Computed values

Within DFT-HSE06, AgZnVO4 [#82] (+0.8% (100) biaxial strain) (remark: without LO-TO splitting) is found to have a highest Γ-point phonon frequency of 888 cm-1.

Within DFT-r2SCAN, Pb4SnSe5 [#166] (remark: without LO-TO splitting) is found to have a highest Γ-point phonon frequency of 154 cm-1. In the lab, Pb0.8Sn0.2Se (alloy, Fm-3m) shows a highest zone-centre phonon of 49 cm⁻¹ (film, 300 K, infrared reflectance).

Within DFT-r2SCAN, YAgOTe [#129] is found to have a formation energy per atom of -2.04 eV atom⁻¹.

Mg3TaN3 [#63] was studied in PET-OMat-S (machine-learned potential), where its formation energy per atom equals -0.81 eV atom⁻¹.

BeCl2 (beryllium chloride) [#122] was studied in DFT-PBEsol, where its frequency of the lowest Γ-point optical mode (negative values denote imaginary frequencies) equals 100.6 cm-1, its mean κ_lat (T = 300 K) equals 3.776 W/m-K, its lattice thermal conductivity κ⊥ (normal to c) at 300 K equals 3.371 W/m-K, its c-axis phonon thermal conductivity κph at T = 300 K equals 4.585 W/m-K and its orientation-averaged phonon thermal conductivity at 300 K for isotopically pure material equals 3.862 W/m-K.

InSbS3 [#62] was studied in G0W0 from r2SCAN (with r2SCAN's spin-orbit coupling added), where its calculated direct QP gap (G₀W₀+SOC) equals 2.30 eV and its calculated ΔEg (direct minus fundamental, SOC-corrected G0W0) equals 0.15 eV.

Within r2SCAN+rVV10, PbCl4 (lead(IV) chloride) [#15] is found to have a formation energy per atom of -0.85 eV atom⁻¹.

Within DFT (LDA), ZrAuHg4 [#191] is found to have a mean density of states in a window of roughly ±0.2 eV centred on EF of 0.497 states/eV per atom.

Within DFT-r2SCAN, Zr3Au [#123] (at the lattice parameters of Nb3Au) is found to have a mean density of states in a window of roughly ±0.2 eV centred on EF of 1.165 states/eV per atom and a mean magnitude of the group velocity on the Fermi surface of 3.430 10⁵ m/s.

C4H17N2O12P3Zn2 [#7] was studied in r2SCAN+rVV10, where its B/G equals 2.44, its longitudinal sound velocity equals 4.97 km/s, its shear-wave speed cs equals 2.56 km/s, its average speed of sound equals 2.87 km/s, its θD equals 411 K and its glass limit of κ_lat equals 1.3 W/m-K.

La3Ir3Si [C2/m] was studied in DFT-r2SCAN, where its La 5d partial density of states at the Fermi level per eV per La atom equals 0.48, its La 4f partial density of states at the Fermi level per eV per La atom equals 0.060, its Ir 5d partial density of states at the Fermi level per eV per Ir atom equals 0.27 and its Si 3p partial density of states at the Fermi level per eV per Si atom equals 0.40.

the Imma MgB7(001)/Fm-3m SnF3(111) heterojunction was studied in r2SCAN+rVV10 with HSE06 band edges, where its valence band offset Ev(MgB7) − Ev(SnF3) equals 0.64 eV and its conduction band offset Ec(MgB7) − Ec(SnF3) equals -1.18 eV.